First-principles data

β-pyrochlore Os<sub>2</sub>RbO<sub>6</sub>
functional: r2SCAN
largest spin moment within a sphere: 0.66 μB

Cr<sub>4</sub>AlCuTe<sub>8</sub> in F-43m, no. 216, neutral copper vacancy (VCu), Cu-rich limit
functional: r2SCAN+rVV10
unrelaxed formation energy: 0.25 eV

Sc<sub>3</sub>La<sub>2</sub>Ge<sub>4</sub> in P2<sub>1</sub>/c, no. 14
functional: r2SCAN
volume: 23 Å³/atom

Ta<sub>2</sub>SnO<sub>6</sub> in C2/c, no. 15, at 300 kelvin
functional: r2SCAN
median free path (heat carriers): 19 nm
median speed (heat carriers): 2.5 km/s
median lifetime (heat carriers): 7.7 ps

CeTlSiS<sub>4</sub> in P-1, no. 2
functional: r2SCAN+rVV10
volume: 25 Å³/atom

thorium brannerite (ThTi<sub>2</sub>O<sub>6</sub>)
functional: r2SCAN
formation energy: -3.6 eV/atom
expt.: formation enthalpy = -3097 kJ/mol, or -3.566 eV/atom (298 K, oxide melt drop solution calorimetry)

AgBS<sub>2</sub> in R3c, no. 161
functional: r2SCAN + SOC
valence spin splitting: 49 meV
valence spin splitting coefficient α: 0.28 eV Å
conduction spin splitting: 2 meV

Pt<sub>3</sub>Co<sub>2</sub> in P-3m1, no. 164
functional: r2SCAN
bulk modulus: 228 GPa